Computed values

According to r2SCAN, ScNbO₄ (scandium niobate) in Pnc2 (remark: doubtful) has a hole mass (harmonic mean over directions) of 3.152 m_e.
Measurements on Hg2GeTe4 (I-4) find a hole mass of 0.21 m_e (polycrystal, 323 K, density-of-states mass from Seebeck and Hall data). According to GLLB-SC, Hg₂GeTe₄ in I-42m has a hole mass (harmonic mean over directions) of 0.165 m_e.
According to SCAN, ordered Sn₀.₂₅Si₀.₇₅ in I-42d has a hole mass (harmonic mean over directions) of 0.220 m_e.
At the r2SCAN+rVV10 level, orthorhombic germanium selenide (ε_[010] = +1.5%, uniaxial) (remark: doubtful) shows a hole mass (harmonic mean over directions) of 0.390 m_e.
According to r2SCAN+D3(BJ), C6H18N8O6Se2 in P-1 (remark: doubtful) has a hole mass (harmonic mean over directions) of 8.730 m_e.
At the SCAN level, ordered Al₀.₅Ga₀.₅N in P3m1 (ε_[0001] = -2.4%, uniaxial) shows a hole mass (harmonic mean over directions) of 0.842 m_e, an energy relative to the unstrained cell of 7.349 meV/atom and a uniaxial stress, positive in tension of -8.359 GPa.
At the AM05 level, CsRbHgO₂ in I4mm shows a hole mass (harmonic mean over directions) of 1.671 m_e.
At the r2SCAN+SOC level, Al2C3N6 in R-3c shows a hole mass (harmonic mean over directions) of 1.346 m_e.